Calculated properties

When MgB4 (Pnma) is measured, the volume is 9.04 Å³/atom (diffraction). According to PBEsol, MgB4 [Pnma] has a volume of 9 Å³ per atom.

At the r2SCAN level, Cu11Al9 [#12] shows a volume of 14 Å³ per atom.